Calculated properties

Compound, Symmetry, Method, Volume [Å³/atom], observed
L10 FeNi, "P4/mmm, #123", MEAM (force field), 12, volume = 11.49 Å³/atom (diffraction)